DFT results

Formula, Symmetry, System, lab value, Functional, B0 [GPa]
Cd2ScGe, "P4/mmm, no. 123", -, -, DFT-PBEsol, 80
Nb4InSiC2, "P-6m2, no. 187", -, -, DFT-r2SCAN, 187
Si2ON2, "Pbcn, no. 60", -, -, DFT-r2SCAN, 131
CaMg3Zn3, P63/m, -, -, DFT-r2SCAN, 41
Mg3Mn2Co7, R-3m, -, -, DFT-r2SCAN, 119
MgPt3Cu2, "Cmmm, no. 65", -, -, DFT-r2SCAN, 185
Al2BP3, "I-4m2, no. 119", -, -, DFT-PBEsol, 104
BaZnPb, "P6_3/mmc, no. 194", -, -, DFT-r2SCAN, 34
Ca2LaGa4, "Immm, no. 71", -, -, DFT-r2SCAN, 51
BaAg2AlSn, "Imm2, no. 44", -, -, PET-OMat-S (machine-learned potential), 45
Ba2GeSe, "Cmcm, no. 63", -, -, r²SCAN+rVV10, 35
Li2Ca3N6, "Pmma, no. 51", -, -, DFT-r2SCAN, 73
post-perovskite CaPtO3, -, on the r2SCAN structure, -, RPA, 177
SrMg10Zn2, Fmmm, -, -, DFT-r2SCAN, 40
HfNbCN, "P3m1, no. 156", -, -, DFT-PBEsol, 291
wolframite-type MgWO4, P2/c, -, "bulk modulus 160 GPa (wolframite, powder, high-pressure x-ray diffraction)", "RPBE, under hydrostatic pressure", 116